Ac2HgOsO8 in C2/m, 189Os Mössbauer spectrum / DFT-r2SCAN / Os Mössbauer isomer shift with respect to the ¹⁸⁹Ir source -2.63 mm/s
defect chalcopyrite zinc aluminum selenide / r2SCAN + spin-orbit coupling / r2SCAN band gap with spin-orbit coupling 2.75 eV [observed: band gap 3.52 eV (13 K, optical energy gap)]